Crystal  Space group  Case  Theory  Volume [Å³ per atom]  measured
Hg2ZnTe3  Cc, no. 9  -  HSE06  33.0  -
YMo2B6  P6/mmm  -  optB86b-vdW  9.6  -
Zr5Ge3P  P63/mcm  -  r2SCAN  18.8  -
cubic Nb3Sn  -  -2% uniaxial strain along [111]  MACE-MPA-0 (machine-learned potential)  18.9  unstrained Nb3Sn (Pm-3n): volume = 18.33 Å³/atom (diffraction)
Ba(AsF6)F  P-1, no. 2  -  r2SCAN  14.0  -
WN  P63/mmc, no. 194  -  r2SCAN  10.2  WN (P-6m2): volume = 10.23 Å³/atom (diffraction)
AlP  P42/mnm, no. 136  +1% biaxial strain in the (100) plane  PBEsol  21.5  -
Ba2PdTe  Imma, no. 74  -  r2SCAN  39.7  -
Ti4MoWAl6  C2/m, no. 12  -  HSE12s+SOC  15.6  -
Sc2Al  P63/mmc  -  r2SCAN+rVV10  21.1  -
K2Na2ThS4  C2/m, no. 12  -  PBEsol  29.4  -
C22H18O8Zn  C2, no. 5  -  r2SCAN+rVV10  9.9  -
LaCuAl  P-62m, no. 189  -  r2SCAN  21.4  -
InBr3  C2/m, no. 12  -  revPBE+D3  30.9  volume = 30.33 Å³/atom (diffraction)
cubic ReO3  -  +1.5% uniaxial strain along [111]  WC  13.4  unstrained ReO3 (Pm-3m): volume = 13.02 Å³/atom (diffraction)
PrDyO2(OH)2  Pm, no. 6  -  r2SCAN  12.0  -